Calculated properties

[r²SCAN] hexagonal Ni3Sn, uniaxially strained by +2.4% along [1-100]: lattice parameter c = 4.182 Å, D_calc = 9.666 g/cm³, mean nearest-neighbour distance = 2.534 Å, shortest Sn–neighbor distance in the first coordination shell = 2.605 Å, distance from Sn to its farthest first-shell neighbor = 2.668 Å, average transverse strain = -0.670 %; vs lab value: unstrained Ni3Sn (DO19, P63/mmc): a = 5.29, c = 4.24 Å
[GGA-PBEsol] LiBGeO4 in I-4, #82, under biaxial strain of +0.5% in the (110) plane: lattice parameter c = 6.934 Å, D_calc = 3.625 g/cm³, mean nearest-neighbour distance = 1.592 Å, shortest Li–neighbor distance in the first coordination shell = 1.990 Å, distance from Li to its farthest first-shell neighbor = 1.998 Å, perpendicular strain ε⊥ along the (110) normal = -0.342 %; vs lab value: unstrained LiBGeO4 (I-4): a = 4.502, c = 6.901 Å (diffraction)
[r²SCAN] Mn6GaGe in P4/mmm, #123, under biaxial strain of +2% in the (100) plane: lattice parameter c = 7.559 Å, D_calc = 7.196 g/cm³, mean nearest-neighbour distance = 2.652 Å, shortest Ge–neighbor distance in the first coordination shell = 2.649 Å, distance from Ge to its farthest first-shell neighbor = 2.704 Å, perpendicular strain ε⊥ along the (100) normal = -1.776 %
[r²SCAN] Pb3CdSe2Te2 in R-3m, -1.5% biaxial strain in the (11-20) plane: lattice parameter c = 42.55 Å, D_calc = 7.971 g/cm³, mean nearest-neighbour distance = 3.026 Å, shortest Pb–neighbor distance in the first coordination shell = 3.081 Å, distance from Pb to its farthest first-shell neighbor = 3.227 Å, perpendicular strain ε⊥ along the (11-20) normal = 1.792 %
[r²SCAN] AgAl4 in R-3m, +1% uniaxial strain along [11-20]: lattice parameter c = 33.85 Å, D_calc = 4.402 g/cm³, mean nearest-neighbour distance = 2.799 Å, shortest Ag–neighbor distance in the first coordination shell = 2.807 Å, distance from Ag to its farthest first-shell neighbor = 2.902 Å, average transverse strain = -0.230 %
[r²SCAN] NaCuC2 in P4/mmm, -1% uniaxial strain along [100]: lattice parameter c = 4.913 Å, D_calc = 2.711 g/cm³, mean nearest-neighbour distance = 1.755 Å, shortest C–neighbor distance in the first coordination shell = 1.244 Å, distance from C to its farthest first-shell neighbor = 1.244 Å, average transverse strain = 0.164 %; vs lab value: unstrained NaCuC2 (P4/mmm): c = 4.96 Å (X-ray powder diffraction)
[r²SCAN] WPt4 in I4/m, #87, under biaxial strain of -1.2% in the (110) plane: lattice parameter c = 3.859 Å, D_calc = 21.18 g/cm³, mean nearest-neighbour distance = 2.723 Å, shortest Pt–neighbor distance in the first coordination shell = 2.720 Å, distance from Pt to its farthest first-shell neighbor = 2.914 Å, perpendicular strain ε⊥ along the (110) normal = 1.386 %
[r²SCAN] CdHfO3 in R-3, #148, at 6 GPa (remark: doubtful): lattice parameter c = 14.65 Å
[r²SCAN] Mg2AgInSe4 in I-42m, #121, under biaxial strain of -1.5% in the (100) plane: lattice parameter c = 11.59 Å, D_calc = 4.532 g/cm³, mean nearest-neighbour distance = 2.583 Å, shortest Ag–neighbor distance in the first coordination shell = 2.659 Å, distance from Ag to its farthest first-shell neighbor = 2.659 Å, perpendicular strain ε⊥ along the (100) normal = 2.063 %
[r²SCAN] V3Rh2 in C2/c, #15 (remark: doubtful): lattice parameter c = 6.251 Å
[HSE] SrAg2SeTe in P3m1, #156, under biaxial strain of -3% in the (10-10) plane: lattice parameter c = 7.263 Å, D_calc = 6.422 g/cm³, mean nearest-neighbour distance = 2.833 Å, shortest Te–neighbor distance in the first coordination shell = 2.820 Å, distance from Te to its farthest first-shell neighbor = 2.840 Å, perpendicular strain ε⊥ along the (10-10) normal = 2.681 %
[HSE] Ca2HfTiO6 in I4/m, +0.8% uniaxial strain along [100]: lattice parameter c = 7.941 Å, D_calc = 5.559 g/cm³, mean nearest-neighbour distance = 2.058 Å, shortest Ti–neighbor distance in the first coordination shell = 1.935 Å, distance from Ti to its farthest first-shell neighbor = 1.960 Å, average transverse strain = -0.198 %